Simulation summary

Ag2MgSnTe4 [P-42m] / r²SCAN / atomic volume 33.6 A^3/atom
O6Ra2SZn [Fm-3m] / HISS / atomic volume 12.4 A^3/atom
AuErIn [P-62m] / r²SCAN / atomic volume 22.2 A^3/atom; vs experimental value: volume 21.80 Å³/atom (diffraction)
CuRb3Se2 [R-3c] / r2SCAN+rVV10 / atomic volume 37.2 A^3/atom
Ag2Al2Dy [P4/nmm] / r²SCAN / atomic volume 19.7 A^3/atom
ordered Sr0.5Ca0.5Al2PtPb [Amm2] / SevenNet-0 (machine-learned potential) (remark: doubtful: it relaxed to a cell whose proportions differ from the given one's by over 8%) / atomic volume 23.3 A^3/atom
C11H19N4O4P [P-1] / r2SCAN+rVV10 / atomic volume 8.5 A^3/atom
NZnZr2 [P6_3/mmc] / MACE-MPA-0 (machine-learned potential) / atomic volume 16.2 A^3/atom
Cu2HgSe2Te2Ti [Fmm2] / GGA-PBEsol / atomic volume 25.2 A^3/atom
SnBr2 [C2/m], -1.5% uniaxial strain along [100] / rVV10 / atomic volume 32.0 A^3/atom
B3IrV [Cmcm] / r²SCAN / atomic volume 8.8 A^3/atom
AlCaRh [P-62m] / PET-MAD-S 1.6 (machine-learned potential) / atomic volume 18.9 A^3/atom